We ran r2SCAN+rVV10 on SrC (C2/m) and found that its elastic constant (C44) is 0.6 GPa, its elastic constant (C55) is 7.8 GPa, its elastic constant (C66) is 10.4 GPa, its elastic constant (C15) is -4.1 GPa, its elastic constant (C25) is 3.7 GPa and its elastic constant (C35) is 0.5 GPa.
We ran r2SCAN+U on CoV₂O₆ (cobalt vanadium oxide) (Amm2) and found that its volume is 14.8 Å³ per atom. As measured, CoV2O6 (C2) has a volume of 11.12 Å³/atom (diffraction).
When the (110) surface plane of Zr₅Te₄ (zirconium telluride) (I4/m) (slab: large) is calculated with BEEF-vdW, on RPBE's structures, the adsorption energy of H by BEEF-vdW is -0.52 eV, the adsorption energy of N by BEEF-vdW is -2.41 eV and the adsorption energy of H less that of N by BEEF-vdW is 1.89 eV.
When BaSrTeSe (R3m) is calculated with r2SCAN+rVV10, the distance to the next valence band is 0.00 eV.
We ran r2SCAN on intermetallic Ca₂PdAu₃Ga₄ (P-4m2) and found that its shear modulus is 24.2 GPa, its Young's modulus is 66.5 GPa, its Poisson ratio is 0.37, its density is 8.86 g/cm³, its hydrostatic bulk modulus is 85.4 GPa and its universal anisotropy index is 0.32.
When TlSb(SO₄)₂ (P-3) is calculated with r2SCAN, the electrons per atom (filled shells, Sb 5p) is 1.2, the band centre from the valence band top (filled shells, Sb 5p) is -6.19 eV, the electrons per atom (filled shells, S 3p) is 1.2, the band centre from the valence band top (filled shells, S 3p) is -6.72 eV, the electrons per atom (filled shells, O 2p) is 4.9 and the band centre from the valence band top (filled shells, O 2p) is -3.58 eV.
We ran r2SCAN+rVV10 with HSE06 band edges on a Si substitutional on Ga (Si_Ga) in AgMg₂GaTe₄ (silver magnesium gallium telluride) (I-42m) and found that its transition level above valence band (+1/0) is 1.58 eV, its transition level below conduction band (+1/0) is 0.60 eV, its transition level above valence band (0/-1) is 1.72 eV and its transition level below conduction band (0/-1) is 0.46 eV.
When conduction electrons in Rb₄H₄Te₂O₁₀·10H₂O (P-1) is calculated with HSE06 with spin–orbit coupling, the Seebeck coefficient at 600 K (doping 1e+18 per cm³) is -554 μV/K, the Seebeck coefficient at 600 K (doping 1e+19 per cm³) is -358 μV/K, the Seebeck coefficient at 600 K (doping 1e+20 per cm³) is -173 μV/K and the Seebeck coefficient at 600 K (doping 1e+21 per cm³) is -42 μV/K.
We ran r2SCAN+D3(BJ) on ordered In₃Se₃.₇₅S₀.₂₅ (R3m) and found that its density of states within about 0.4 eV of the Fermi level is 0.169 states/eV per atom.
We ran r2SCAN on rocksalt ThS and found that its plasma frequency is 5.76 eV, its rms Fermi velocity is 7.00 ×10⁵ m/s and its resistivity times mean free path is 10.8 ×10⁻¹⁶ Ω m².
We ran PET-OMat-S (machine-learned potential) on TiW₂TaC₄ (titanium tungsten tantalum carbide) (P2/m) and found that its lowest optical phonon at the zone centre (negative if imaginary) is -138.8 cm⁻¹.
When the (10-10) surface plane of β-CuI (P-3m1) (top layer CuI, then CuI, from the bulk band edges) is calculated with HSE06, the surface ionization energy is 6.00 eV. In experiments on CuI (F-43m), the surface ionisation energy is 6 eV (photoemission threshold).
When the (103) surface plane of Ag₃InGa₂Se₆ (silver indium gallium selenide) (I-4) is calculated with r2SCAN+rVV10, the surface energy is 0.48 J/m².
We ran r2SCAN+rVV10 on fcc Cu (111)/4H SiC (10-10) and found that its shortest distance across is 2.06 Å and its interface dipole is -0.273 eV.
When intermetallic HfPd₂In (P4/mmm) (uniaxial [100] strain of +0.75%) is calculated with HSEsol, the density of states within about 0.2 eV of the Fermi level is 0.342 states/eV per atom, the mean Fermi velocity is 5.424 10⁵ m/s, the energy relative to the unstrained cell is 0.171 meV/atom and the uniaxial stress, positive in tension is 0.506 GPa.
When intermetallic Mn₅NiRh₄ (P4/mmm) is calculated with r2SCAN, the magnetisation is 1.85 T and the spin polarisation at Fermi level is 67 %.